{"compound": "Sc₂Te₂.₆₈₈S₀.₃₁₂", "space_group": "No. 70", "system": "randomly substituted solid solution", "method": "r2SCAN+rVV10", "mean atomic volume [Å3/atom]": 28.8}
{"compound": "YPtSb", "space_group": "F-43m", "method": "rev-vdW-DF2", "calculated min. direct gap [eV]": 0.11, "experimental value": "band gap = 0.16 eV (high-temperature resistivity)"}
{"compound": "geikielite (MgTiO3)", "space_group": "R-3", "system": "+3% biaxial strain in the (11-20) plane", "method": "HSE06+BSE", "Eb^exc of the direct-exciton ground state [eV]": 0.913, "optical gap (lowest bright exciton) [eV]": 4.234, "refractive index at 589 nm including excitonic effects": 2.224, "experimental value": "unstrained MgTiO3 (geikielite (hexagonal), R-3): refractive index = 2.19 (mean index)"}
{"compound": "Mo(111) contact to single-layer WSSe (Se side down)", "method": "r2SCAN+rVV10", "rigid work of separation [J/m²]": 1.101, "interfacial separation d_int [Å]": 2.288, "contact work function [eV]": 4.076, "change in vacuum level upon adsorption of the 2D material [eV]": 0.645}
{"compound": "FrRbSO4", "space_group": "P3m1", "method": "DFT (r2SCAN)", "hole effective mass mh* in the (001) plane [m0]": 11, "mh* along c [m0]": 4.7}
{"compound": "MgFe4P12O36", "space_group": "P1", "method": "r2SCAN+U", "principal component of the electric field gradient at the magnesium site [×10²¹ V/m²]": -0.69, "(Vxx − Vyy)/Vzz at the Mg site": 0.51, "magnitude of e²qQ/h at the Mg site [MHz]": 3.34, "highest pure quadrupole resonance frequency of magnesium [MHz]": 0.958}
{"compound": "a-(HfO₂)₀.₉₆₉(Y₂O₃)₀.₀₃₁", "method": "r2SCAN+rVV10", "remark": "a learned potential made the glass; this method failed its lab check; its conductivities tend to be low", "thermal conductivity at 100 K from Allen-Feldman theory [W m⁻¹ K⁻¹]": 0.411, "thermal conductivity at 150 K from Allen-Feldman theory [W m⁻¹ K⁻¹]": 0.567, "thermal conductivity at 200 K from Allen-Feldman theory [W m⁻¹ K⁻¹]": 0.687, "thermal conductivity at 250 K from Allen-Feldman theory [W m⁻¹ K⁻¹]": 0.776, "thermal conductivity at 400 K from Allen-Feldman theory [W m⁻¹ K⁻¹]": 0.918, "thermal conductivity at 500 K from Allen-Feldman theory [W m⁻¹ K⁻¹]": 0.963}
{"compound": "cristobalite-like germanium diselenide", "space_group": "No. 122", "method": "r2SCAN+rVV10", "effective mass of electrons in the (001) plane [m0]": 0.73, "electron effective mass along the c axis [m0]": 0.55}
{"compound": "In₂AuNi₂Pd", "space_group": "No. 65", "method": "hybrid DFT (HSE06)", "average DOS within approximately ±0.2 eV of the Fermi level [states/eV per atom]": 0.342}
{"compound": "a-Ge₂₀Sb₁₅Te₃₇Se₂₈ (at.%)", "method": "r2SCAN+rVV10", "remark": "a learned potential made the glass; its conductivities tend to be high", "k_min(300 K) in the Cahill-Pohl model [W m⁻¹ K⁻¹]": 0.24, "Cahill–Pohl κ_min(T → ∞) [W m⁻¹ K⁻¹]": 0.24, "longitudinal elastic wave speed [km/s]": 2.18, "transverse sound velocity [km/s]": 1.16}
{"compound": "LaRhIrO6", "space_group": "P-31c", "method": "DFT (r2SCAN)", "high-frequency edge of the phonon DOS [1/cm]": 690, "average phonon frequency [1/cm]": 349, "Debye temp. (from avg. phonon frequency) [K]": 670, "widest gap in the phonon density of states [1/cm]": 76, "zero-point energy correction [meV per atom]": 64.9, "specific heat at constant volume at 298 K [J g⁻¹ K⁻¹]": 0.325}
{"compound": "SnNi₂Y₂", "space_group": "No. 71", "method": "DFT (r2SCAN)", "theoretical density [g/cm^3]": 6.930, "average nearest-neighbor distance [Å]": 2.662, "lattice parameter along the a axis [Å]": 4.268, "b-axis length [Å]": 5.609, "cell length c [Å]": 8.284, "average Sn-site bond length (4 nearest neighbors) [Å]": 2.679}
{"compound": "RaCuCmO₂(BO₃)", "space_group": "No. 100", "method": "DFT (r2SCAN)", "electron DOS effective mass [m0]": 1.9, "effective density of states at the conduction band edge at room temperature [cm^-3]": 6.3e+19, "energy offset of the next same-spin conduction band [eV]": 3.32, "mh [m0]": 0.67, "effective hole mass for density of states calculations [m0]": 2.4, "Nv at room temperature [cm^-3]": 9.4e+19}
{"compound": "Sc₄La₅Si₄", "space_group": "No. 87", "method": "DFT (r2SCAN)", "Si 3p orbital occupancy per atom": 3.2, "occupied Si 3p band center relative to the Fermi level [eV]": -1.87}
{"compound": "Co2NiPtN", "space_group": "P4/mmm", "method": "DFT (r2SCAN)", "ε2^inter(3 eV)": 10, "ε2^inter(5 eV)": 9.3}
{"compound": "Na₂N₂O₃·H₂O", "space_group": "No. 57", "method": "r2SCAN shifted to the HSE06 gap", "direct absorption onset at α = 1 μm⁻¹ [eV]": 4.56, "calculated absorption onset relative to the band gap [eV]": 0.12, "direct absorption onset at α = 10 μm⁻¹ [eV]": 4.77, "α at 589 nm (direct transitions only) [per μm]": 0.00, "ideal PCE at 0.5 μm absorber thickness (direct transitions only) [%]": 0.0}
{"compound": "cubic Hf3N4", "space_group": "I-43d", "system": "interstitial Li", "method": "r2SCAN with HSE06 band edges", "(1+/0) charge transition level above the VBM [eV]": 1.94, "(1+/0) charge transition level below the CBM [eV]": 0.00}
{"compound": "AgGe₂BO₆", "space_group": "No. 15", "method": "DFT (r2SCAN)", "G [GPa]": 37.1, "Young modulus [GPa]": 95.5, "Poisson ratio": 0.29, "theoretical density [g/cm^3]": 4.74, "bulk modulus (K) [GPa]": 65.9, "elastic anisotropy index Aᵁ": 1.6}
{"compound": "TaSi₄C₄Sn", "space_group": "No. 156", "method": "hybrid DFT (HSE06)", "mean atomic volume [Å3/atom]": 12.8}
{"compound": "Ni₇O₈", "space_group": "No. 225", "method": "DFT (r2SCAN)", "enthalpy of formation [eV atom⁻¹]": -1.16}
{"compound": "TiO₂(100) [P4₂/mnm] with a PbFCl-type BaHBr(001) overlayer", "method": "r2SCAN+rVV10", "W_sep [J/m²]": 0.572, "shortest interfacial contact distance [Å]": 2.80, "interface dipole (ID) [eV]": -0.195}
{"compound": "Sc₄Ba₃O₉", "space_group": "No. 166", "system": "K incorporated on the Ba sublattice, Wyckoff 6c, x = 0, y = 0, z = 0.42", "method": "r2SCAN with HSE06 band edges", "remark": "further charges may be stable", "zero-phonon line for electron capture in charge state 0 [eV]": 4.38, "Franck–Condon relaxation energy on electron trapping by the 0 charge state [eV]": 1.27, "mean phonon energy ħω for electron capture at q = 0 [meV]": 56, "lower bound on the Huang–Rhys factor S for electron capture in charge state 0": 22.7, "classical electron capture barrier for charge state 0 [eV]": 1.89, "luminescence peak if a centre of charge 0 captures an electron radiatively [eV]": 3.10}
{"compound": "(010)-oriented PtK₂Te₂ surface", "space_group": "No. 71", "system": "Te termination above K₂Pt", "method": "r2SCAN+rVV10", "Δz of surface Te (positive away from the slab center) [Å]": -0.09}
{"compound": "Sr2Au6Zn3", "space_group": "R-3c", "method": "DFT (r2SCAN)", "DOS(EF) (with SOC) [per eV per atom]": 0.35}